ilmenite-type MnGeO3 (space group R-3); r2SCAN+U; largest atomic moment: 4.16 μB; magnetisation: 0.00 T; lead of parallel spins over the best other order: -41 meV per magnetic atom [experimental value: ordered moment 4.6 μB (for Mn, at 4.2 K, by neutron diffraction, on a powder)]
NiFeO(AsO4) (space group P-1); hybrid DFT (HSE06); largest atomic moment: 4.00 μB; magnetisation: 0.00 T; lead of parallel spins over the best other order: -49 meV per magnetic atom
LiCa4SnGe2 (space group I4/mcm); DFT (r2SCAN); largest atomic moment: 0.05 μB; magnetisation: 0.02 T; size of the spin polarisation at Fermi level: 40 %
Ba₂FeSbO₆ (space group P3m1, #156); DFT (r2SCAN); largest atomic moment: 3.85 μB; magnetisation: 0.00 T; lead of parallel spins over the best other order: -34 meV per magnetic atom
MnCoSb (space group R3̄m, #166); DFT (r2SCAN); largest atomic moment: 3.86 μB; magnetisation: 0.00 T; size of the spin polarisation at Fermi level: 0.0 %; lead of parallel spins over the best other order: -8 meV per magnetic atom [experimental value: MnCoSb (Fm-3m): saturation moment per atom 1.333 μB (magnetization)]
Na₂TcF₆ (space group P3̄m1, #164); DFT (r2SCAN); largest atomic moment: 1.71 μB; magnetisation: 0.00 T; lead of parallel spins over the best other order: -3 meV per magnetic atom
Cs₃Co₄O₈ (space group P4̄, #81); r2SCAN+U; largest atomic moment: 2.91 μB; magnetisation: 0.04 T; lead of parallel spins over the best other order: -379 meV per magnetic atom
NiMnAc₂O₆ (space group I4/m, #87); r2SCAN+U; largest atomic moment: 2.75 μB; magnetisation: 0.48 T
FeNi2Sn2 (space group P3m1); DFT (r2SCAN); largest atomic moment: 2.97 μB; magnetisation: 0.00 T; size of the spin polarisation at Fermi level: 0.0 %; lead of parallel spins over the best other order: -47 meV per magnetic atom
HfCoCuGa (space group P3m1); DFT (r2SCAN); largest atomic moment: 1.32 μB; magnetisation: 0.22 T; size of the spin polarisation at Fermi level: 30 %; lead of parallel spins over the best other order: 11 meV per magnetic atom
Ti3ReFe4 (space group Im-3m); DFT (LDA); largest atomic moment: 0.70 μB; magnetisation: 0.28 T; size of the spin polarisation at Fermi level: 65 %; lead of parallel spins over the best other order: 25 meV per magnetic atom
MnP₂O₆ (manganese(II) metaphosphate) (space group I4₁22, #98); DFT (PBE); largest atomic moment: 4.00 μB; magnetisation: 0.00 T; lead of parallel spins over the best other order: -3 meV per magnetic atom